MnP2O6 (C2/c, Z = 8, diffraction) | measured | volume of the unit cell 906.2 Å³
H5C4SIN2 (Pbca, 104 atoms per cell, 100 K, diffraction) | measured | volume of the unit cell 1457 Å³
PrCr2Al20 (CeCr2Al20 type, Fd-3m, Z = 8) | measured | volume of the unit cell 3005 Å³
BaCo2As6H4O14 (Pnma, 108 atoms per cell, 293 K, diffraction) | measured | volume of the unit cell 1501 Å³
YGa2 (P6/mmm, Z = 1, polycrystal, powder X-ray diffraction) | measured | volume of the unit cell 62.45 Å³
Sr10P6SO24 (P-3, Z = 1, diffraction) | measured | volume of the unit cell 600.5 Å³
C2SeN2 (Pbca, Z = 8, 200 K, diffraction) | measured | volume of the unit cell 757.4 Å³
NaMgF3 (Pnma, 20 atoms per cell, diffraction) | measured | volume of the unit cell 225.5 Å³
PNCl2 (Pnma, Z = 12, 120 K, diffraction) | measured | volume of the unit cell 1079 Å³
NaTcO4 (I41/a, Z = 4, single crystal, 100 K, single-crystal X-ray diffraction) | measured | volume of the unit cell 329.3 Å³
LiInAg2 (Fm-3m, Z = 4, 290 K, X-ray powder diffraction) | measured | volume of the unit cell 283.5 Å³
SmMn2Si2 (ThCr2Si2 type, I4/mmm, Z = 2, polycrystal, X-ray diffraction) | measured | volume of the unit cell 167.3 Å³